Simulation summary

LuInBr6 (C2) was studied in r2SCAN + SOC, where its r²SCAN bandgap including SOC equals 3.03 eV.
Within r2SCAN + SOC, Cs2Na3Cl5 (Immm) is found to have a r²SCAN bandgap including SOC of 5.03 eV.
Rb2Nb3O5Cl7 (C2/c) was studied in r2SCAN + SOC, where its r²SCAN bandgap including SOC equals 2.82 eV.
Within r2SCAN + SOC, α-magnesium silver antimonide is found to have a r²SCAN bandgap including SOC of 0.23 eV. As measured, MgAgSb (I-4c2) has a band gap of 0.16 eV (estimate from experiment).
LiAg2Bi3S6 (C2/m) was studied in r2SCAN + SOC, where its r²SCAN bandgap including SOC equals 0.48 eV.
Within r2SCAN + SOC, Nb9O21(PO4) (C2) is found to have a r²SCAN bandgap including SOC of 2.71 eV.
Within r2SCAN + SOC, C16H14N2O4 (P-1) is found to have a r²SCAN bandgap including SOC of 2.77 eV.
Within r2SCAN + SOC, NaSrScCl6 (P-31c) is found to have a r²SCAN bandgap including SOC of 4.28 eV.